compound; space group; system; method; remark; result; experiment
Ge₂₇Sb₃₈S₃₅ glass; -; -; r²SCAN+rVV10; "a learned potential made the glass; this method failed its lab check; its conductivities tend to be low"; Allen–Feldman thermal conductivity κAF at T = 600 K 0.169 W/(m K); -
Y₄C₇; P2₁/c; -; r2SCAN; -; V/N 14 Å³/atom; -
MgSnTe2; R-3m; -; r²SCAN + SOC; The undoped crystal's own electrons and holes change the coefficient by 10 μV/K or more up to 10¹⁹ per cm³ at 300 K, up to 10²⁰ at 600 K and up to 10²⁰ at 900 K, and the second set's often at heavier doping and lower temperature too. Those values, of which some even have their sign reversed, hang on the overlap, and on giving electrons and holes the same relaxation time. r2SCAN can close a real gap. HSE06 gives these bands no gap; "intrinsic Seebeck coefficient at room temperature with DOS scattering 17 μV/K; intrinsic Seebeck coefficient at 600 K with DOS scattering 27 μV/K; intrinsic Seebeck coefficient at 900 K with DOS scattering 23 μV/K"; -
Ag₁₄MgSb; Amm2; -; r2SCAN; -; "mean Bader atomic volume of magnesium 6.2 Å³; mean Bader atomic volume of silver 18.3 Å³; mean Bader atomic volume of antimony 24.3 Å³"; -
CuNb₂Si₂; Immm; -; PBEsol; -; density of states N(E) averaged over approximately EF ± 0.2 eV 0.450 states/eV per atom; -
ordered RhGe₀.₅Si₀.₅; Pmn2₁; -; r2SCAN; -; "Vzz(Ge) -8.81 ×10²¹ V/m²; η of the EFG at Ge 0.56; Ge quadrupolar coupling magnitude 41.8 MHz; highest pure quadrupole resonance frequency of germanium 6.78 MHz; Vzz(Si) -3.24 ×10²¹ V/m²; η of the EFG at Si 0.36"; -
TiAu₂F₆; P3̄1m; -; HSE06; doubtful: it relaxed to a cell whose proportions differ from the given one's by over 8%; lowest zone-centre optic mode frequency (negative when imaginary) 12.96 cm-1; -
Chevrel-phase Mo₃Se₄; -; -; HSE06; -; calculated bandgap energy 0.0 eV; band gap 0 eV (Chevrel phase, a metal, no gap)
InCu₆Ba₂; P3̄m1; -; PBEsol; -; "lowest zone-centre optic mode frequency (negative when imaginary) 62.80 cm-1; reflectivity at 589 nm 62.53 %; n at 589 nm 2.158; extinction coefficient at 589 nm 3.614; n at 193 nm 1.054; extinction coefficient at 193 nm 1.526"; -
C₁₆H₁₄BrNO₂S₂; P1̄; -; r²SCAN+rVV10; -; "hull distance 296 meV atom⁻¹; cohesive energy (E_coh) 4.87 eV per atom; ρ 1.64 g/cm³"; -
TiSrO₃; R3̄c; -; HSE06; -; calculated bandgap energy 3.4 eV; TiSrO3 (cubic perovskite): band gap 3.3 eV (stated as direct at zone centre)
SnZr₄N₃; P6₃/mmc; -; r2SCAN; -; "C11 330 GPa; C12 118 GPa; C13 124 GPa; C33 312 GPa; C44 117 GPa"; -
SrZn2Al2; P4/mmm; -; r2SCAN; -; "shear modulus μ 51.3 GPa; E 121 GPa; Poisson's ratio 0.18; ρ 4.44 g/cm³; bulk modulus B 62.4 GPa; universal elastic anisotropy (AU) 0.27"; -
GeSi₁₁; P4̄m2; -; TASK; -; calculated bandgap energy 0.9 eV; -
Mg₅SrP₄; P3̄m1; -; r2SCAN; -; calculated bandgap energy 1.6 eV; -
(112̄0) AlPtHf₆Sb surface; P6̄; -; r2SCAN; -; surface energy σ 2.0 J m-2; -
beta-Mg₃As₂; -; -; Slack's formula on r²SCAN's elastic constants; -; lattice thermal conductivity at room temperature from the Slack model 4.56 W/(m K); -
MoTaHf₄Zr₂Ge₄; I4mm; -; PBEsol; -; ΔEf -0.4 eV per atom; -
(101̄0) Cu₅Si surface; P6̄2m; 2 Cu termination above 2 Cu; r2SCAN; -; work function 4.5 eV; -
stannite-type SnZnCu₂Se₄; -; zirconium at the tin position, site fraction 1/5; LC-ωPBE; -; "calculated max. energy gap near EF 5.702 eV; calculated gap between the highest occupied and lowest unoccupied levels 5.702 eV"; undoped SnZnCu2Se4 (tetragonal (kesterite or stannite), I-4): band gap 0.93 eV (300 K, spectroscopic ellipsometry)
FrPd2Cl8; P2/m; -; r²SCAN+rVV10; -; "Vzz(Fr) -3.91 ×10²¹ V/m²; η of the EFG at Fr 0.93"; -
Mo₂C(111) [Pbcn] on C(100) [Fd3̄m]; -; -; r²SCAN+rVV10 with HSE06 band edges; this method failed a lab check: a barrier's change between two metals on one substrate; "n-SBH 4.07 eV; p-SBH 1.24 eV"; -
PtTa₂Ti; P4₂/mmc; -; r2SCAN; -; "C11 447 GPa; C12 111 GPa; C13 111 GPa; C33 425 GPa; C44 92.5 GPa; C66 95.4 GPa"; -
Mg₂Ca₂As₂O; I4/mmm; electrons as charge carriers; HSE06 + SOC; -; "(PF/τ)_max (300 K) 3.3 ×10¹⁰ W/(m K² s); (PF/τ)_max (600 K) 9.0 ×10¹⁰ W/(m K² s); (PF/τ)_max (900 K) 16 ×10¹⁰ W/(m K² s)"; -